Calculated properties

Within RPA, C15 ZrMo2 (space group Fd-3m) (on the r2SCAN structure) is found to have a bulk modulus B of 195 GPa. When it is measured, the bulk modulus is 200.4 GPa (longitudinal and transverse sound velocities).
Within MACE-MPA-0 (machine-learned potential), YBiIn2O6 (space group P-3m1) (1 + 1 superlattice) is found to have a bulk modulus B of 137 GPa.
Ba2MgSe2F2 (space group P-4m2) (on the lattice of Ba2CdSe2F2) was studied in r2SCAN meta-GGA, where its bulk modulus B equals 45 GPa.
Within r2SCAN meta-GGA, Ta5VC6 (space group C2/m) is found to have a bulk modulus B of 316 GPa.
Within PET-OMat-S+D3(BJ) (machine-learned potential), InGaWO6 (space group P-31c) is found to have a bulk modulus B of 162 GPa.
Within r2SCAN meta-GGA, SrIr2Al5 (space group Immm) is found to have a bulk modulus B of 65 GPa.
Within r2SCAN meta-GGA, CaRu2C2 (space group Fddd) is found to have a bulk modulus B of 205 GPa.
Within rVV10, HfTi2S3Se2Te (space group Cm) is found to have a bulk modulus B of 36 GPa.
Zr3Pd5 (space group P4/mmm) was studied in DFT (PBEsol), where its bulk modulus B equals 167 GPa.
Within r2SCAN+U, MnAlGeO5 (space group Pnnm) is found to have a bulk modulus B of 126 GPa.
Within r2SCAN meta-GGA, K2Mg(H2P2O7)2·2H2O (space group P-1) is found to have a bulk modulus B of 24 GPa.
Mn6Fe7 (space group R-3m) was studied in r2SCAN meta-GGA, where its bulk modulus B equals 118 GPa.
VO2 (space group P-1) was studied in r2SCAN+U, where its bulk modulus B equals 95 GPa. As measured, VO2 (monoclinic M1, P21/c) has a bulk modulus of 194 GPa (single crystal, 300 K, single-crystal XRD equation of state).
Li5Tl2 (space group R-3m) was studied in r2SCAN meta-GGA, where its bulk modulus B equals 26 GPa.
Within r2SCAN meta-GGA, La3Au4Si4 (space group Immm) is found to have a bulk modulus B of 104 GPa.
Within r2SCAN+rVV10, Tl6SBr4 (space group P4/mnc) is found to have a bulk modulus B of 20 GPa.
Within r2SCAN+rVV10, SrCaRu (space group C2/m) is found to have a bulk modulus B of 27 GPa.
Within MACE-MPA-0+D3(BJ) (machine-learned potential), Mg3Hf2TiIr3Ga3 (space group Imm2) is found to have a bulk modulus B of 182 GPa.
Co2AgCu (space group I-4m2) was studied in EAM (force field), where its bulk modulus B equals 137 GPa.
La5AsS4 (space group I4/mmm) was studied in r2SCAN+rVV10, where its bulk modulus B equals 84 GPa.
Zr10Ir3Pt3 (space group P-62m) was studied in r2SCAN meta-GGA, where its bulk modulus B equals 165 GPa.
Within r2SCAN meta-GGA, chalcopyrite CdSiP2 is found to have a bulk modulus B of 83 GPa. Measurements on it find a bulk modulus of 97 GPa (chalcopyrite).
NbFe3Te4 (space group P-43m) was studied in PET-OMat-S (machine-learned potential), where its bulk modulus B equals 24 GPa.
Sr2PdSb2 (space group C2/m) was studied in r2SCAN+rVV10, where its bulk modulus B equals 49 GPa.
Within MACE-MPA-0 (machine-learned potential), Sr2IrCuN2 (space group Pmmm) is found to have a bulk modulus B of 75 GPa.
LiBrO4·3H2O (space group P63mc) was studied in r2SCAN+rVV10, where its bulk modulus B equals 27 GPa.
CuGaTeS (space group I212121) was studied in r2SCAN meta-GGA, where its bulk modulus B equals 66 GPa.
Within revPBE+D3, EuPO4 (space group P21/c) is found to have a bulk modulus B of 99 GPa. In experiments on it, the bulk modulus is 127 GPa (polycrystal).
LiCu2TaSeS3 (space group Imm2) was studied in MACE-MPA-0 (machine-learned potential), where its bulk modulus B equals 23 GPa.
La3(BO3)S3 (space group P-1) was studied in r2SCAN meta-GGA, where its bulk modulus B equals 87 GPa.
Within r2SCAN meta-GGA, La4Ge2As (space group I-42d) is found to have a bulk modulus B of 56 GPa.
AgAlP2S6 (space group P-31c) was studied in r2SCAN+rVV10, where its bulk modulus B equals 35 GPa.